## Ir(111)/ReO3(110) (rhenium trioxide type) interface
r²SCAN+rVV10 results
spacing: 2.03 Å

## LiCaAs in Pnma, No. 62, 600 K
r2SCAN meta-GGA results
frequency below which heat is carried (50%): 75 cm-1
frequency below which heat is carried (90%): 133 cm-1

## h-BN, B-site Sr, at the allowed chemical potentials that minimize its formation energy
r²SCAN+rVV10 with HSE06 band edges results
formation energy with Fermi level at valence band top (charge +1): 4.41 eV
formation energy with Fermi level at valence band top (charge 0): 5.97 eV
formation energy with Fermi level at valence band top (charge -1): 8.55 eV

## Sr2BeZrS5 in Cmc21
r2SCAN meta-GGA results
electron density of states mass: 0.93 m_e
effective density of conduction states at 300 K: 2.2e+19 per cm³
distance to the next conduction band: 0.20 eV
hole mass: 1.5 m_e
hole density of states mass: 2.0 m_e
effective density of valence states at 300 K: 7.3e+19 per cm³

## SrAg2SiSe2S2 in C2, No. 5
r2SCAN meta-GGA results
energy of formation: -0.94 eV/atom

## VCoPd in C2/m, No. 12
r2SCAN meta-GGA results
nearest neighbours (V–Co): 2.40 Å
nearest neighbours (V–Pd): 2.62 Å

## full-Heusler Ru2TiGe
r²SCAN, from the elastic constants results
longitudinal sound speed of a polycrystal: 6.63 km/s
shear sound speed of a polycrystal: 3.70 km/s
Debye temperature from the elastic constants: 512 K
measured: Debye temperature 487 K (polycrystal, calorimetric, low-temperature heat capacity)

## 2H-SrNiO3, -1.5% uniaxial deformation along [1-100]
HSE06 hybrid DFT results
volume: 11.8 Å³/atom

## PN2H(0 1 0) surface in P2_12_12_1, No. 19, N-terminated, with H beneath, from the bulk band edges
HSE06 hybrid DFT results
surface electron affinity: 1.84 eV

## pyrochlore Lu2V2O7 in Fd-3m, No. 227, at 12 GPa
r²SCAN-L results
net moment: 0.18 μB/atom
measured: Lu2V2O7 (pyrochlore, Fd-3m) at ambient pressure: saturation moment per atom 0.169 μB (4.2 K)

## CuNi3Pd2Te8 in R3m, No. 160
r2SCAN meta-GGA results
mean Bader charge (Cu): 0.18 e
mean Bader charge (Ni): 0.14 e
mean Bader charge (Pd): -0.20 e
mean Bader charge (Te): -0.02 e

## Na2NpTiO6 in P4mm, No. 99
r2SCAN meta-GGA results
energy above hull: 69 meV/atom
cohesive energy: 5.63 eV/atom
density: 5.38 g/cm³
formation energy with spin-orbit coupling: -2.839 eV/atom